hybrid DFT (HSE06) gives ZrTi2O6 (Cm, no. 8) a calculated band gap of 4.68 eV.

hybrid DFT (HSE06) gives Pb2CdO2I2 (C2/m, no. 12) a calculated band gap of 3.04 eV.

optB88-vdW predicts that a (100)-oriented surface of TaGa2Al (I4/mmm, no. 139) (film 3.8 angstroms in thickness) has a calculated band gap of 0.00 eV.

r²SCAN+rVV10 predicts that NaC6 (P6/mmm, no. 191) has a calculated band gap of 0.00 eV.

DFT (r2SCAN) predicts that Pm3Pd20As6 (Fm-3m, no. 225) (remark: 4f levels left out) has a calculated band gap of 0.00 eV.

hybrid DFT (HSE06) gives CaGa2VO6 (C2/c, no. 15) a calculated band gap of 3.29 eV.

hybrid DFT (HSE06) predicts that Ge(SH)2S (Imm2, no. 44) has a calculated band gap of 2.32 eV.

r²SCAN+rVV10 predicts that Tl4OF2 (I-42m, no. 121) has a calculated band gap of 1.21 eV.

hybrid DFT (HSE06) gives GaOBr (Pca2_1, no. 29) a calculated band gap of 3.30 eV.

SCAN gives Li8SF6 (R-3, no. 148) a calculated band gap of 5.58 eV.

r²SCANh predicts that Cs2HgSe2 (Pbam, no. 55) has a calculated band gap of 2.85 eV. In experiments on it, the optical gap is 3.0 eV (at an unstated temperature, by diffuse reflectance, on a powder).

hybrid DFT (HSE06) predicts that TlLaS2 (R-3m, no. 166) has a calculated band gap of 2.69 eV.

hybrid DFT (HSE06) predicts that Li2YPuS4 (P2/m, no. 10) has a calculated band gap of 1.80 eV.

r²SCAN+rVV10 predicts that Cs2SnSb2 (Ibam, no. 72) has a calculated band gap of 0.83 eV.

hybrid DFT (HSE06) predicts that a random alloy of AlSb0.891P0.109 (F-43m) has a calculated band gap of 1.70 eV.

r²SCAN+rVV10 gives ZrTaN (P4/nmm, no. 129) a calculated band gap of 0.00 eV.